r2SCAN+U run on NaNiO₂ (space group Pna2₁) finished: largest site-resolved magnetic moment = 1.84 Bohr magnetons, saturation magnetization = 0.00 T, E(lowest non-FM order) − E(FM) = -141 meV per magnetic atom; vs lab value: NaNiO2 (monoclinic Jahn-Teller distorted layered structure, C2/m): ordered moment 1 μB (powder, for Ni, neutron diffraction)
r²SCAN run on Ag6CrF12 (space group R-3) (remark: the magnetic order is undecided) finished: largest site-resolved magnetic moment = 2.16 Bohr magnetons, saturation magnetization = 0.00 T, Fermi-level spin polarization magnitude = 100 %
r²SCAN run on LiOsO₃ (space group R-3) finished: largest site-resolved magnetic moment = 1.23 Bohr magnetons, saturation magnetization = 0.00 T, E(lowest non-FM order) − E(FM) = -168 meV per magnetic atom
r2SCAN+rVV10 run on GdNbSiN₄ (space group P2₁/c) (remark: the magnetic order is undecided) finished: largest site-resolved magnetic moment = 6.86 Bohr magnetons, saturation magnetization = 0.97 T, E(lowest non-FM order) − E(FM) = 0.0 meV per magnetic atom
r2SCAN+U run on CuV₄O₁₁ (space group Cm) (remark: the magnetic order is undecided) finished: largest site-resolved magnetic moment = 0.72 Bohr magnetons, saturation magnetization = 0.06 T, E(lowest non-FM order) − E(FM) = 0.0 meV per magnetic atom
r²SCAN run on Co3Ga2Ge2 (space group Cmmm) finished: largest site-resolved magnetic moment = 0.74 Bohr magnetons, saturation magnetization = 0.09 T, Fermi-level spin polarization magnitude = 4 %
r²SCAN run on YZrSb (space group I4/mmm) (remark: the magnetic order is undecided) finished: largest site-resolved magnetic moment = 0.08 Bohr magnetons, saturation magnetization = 0.05 T, Fermi-level spin polarization magnitude = 23 %, E(lowest non-FM order) − E(FM) = 0.0 meV per magnetic atom
r²SCAN run on Mn₂FeB₂ (space group P4/mbm) finished: largest site-resolved magnetic moment = 2.38 Bohr magnetons, saturation magnetization = 1.71 T, Fermi-level spin polarization magnitude = 42 %, E(lowest non-FM order) − E(FM) = 48 meV per magnetic atom
r²SCAN run on Ni2RuW3O12 (space group Cmm2) finished: largest site-resolved magnetic moment = 1.59 Bohr magnetons, saturation magnetization = 0.00 T, Fermi-level spin polarization magnitude = 0.00 %, E(lowest non-FM order) − E(FM) = -9 meV per magnetic atom
r²SCAN run on FeAlCrO₄ (space group P4₁22) finished: largest site-resolved magnetic moment = 3.26 Bohr magnetons, saturation magnetization = 0.17 T, E(lowest non-FM order) − E(FM) = -46 meV per magnetic atom
r²SCAN run on CrIr₂MoO₁₀ (space group Pc) (remark: the magnetic order is undecided) finished: largest site-resolved magnetic moment = 0.34 Bohr magnetons, saturation magnetization = 0.00 T, Fermi-level spin polarization magnitude = 0.00 %
HSE run on Cd3IrO6 (space group R-3) finished: largest site-resolved magnetic moment = 1.26 Bohr magnetons, saturation magnetization = 0.00 T, E(lowest non-FM order) − E(FM) = -36 meV per magnetic atom
r2SCAN+rVV10 run on CrSnTe₂ (space group R-3m) finished: largest site-resolved magnetic moment = 3.83 Bohr magnetons, saturation magnetization = 0.43 T, Fermi-level spin polarization magnitude = 93 %, E(lowest non-FM order) − E(FM) = 91 meV per magnetic atom
r²SCAN run on CaFeIn (space group P4mm) (remark: the magnetic order is undecided) finished: largest site-resolved magnetic moment = 3.04 Bohr magnetons, saturation magnetization = 0.47 T, Fermi-level spin polarization magnitude = 35 %, E(lowest non-FM order) − E(FM) = 1 meV per magnetic atom
GGA-PBEsol run on CaFeN (space group P4₂/mmc) finished: largest site-resolved magnetic moment = 1.79 Bohr magnetons, saturation magnetization = 0.00 T, Fermi-level spin polarization magnitude = 0.00 %, E(lowest non-FM order) − E(FM) = -166 meV per magnetic atom
r²SCAN run on Ca₁₂Gd₅ZrTiTa₅O₃₆ (space group P-1) (remark: the magnetic order is undecided) finished: largest site-resolved magnetic moment = 6.84 Bohr magnetons, saturation magnetization = 0.52 T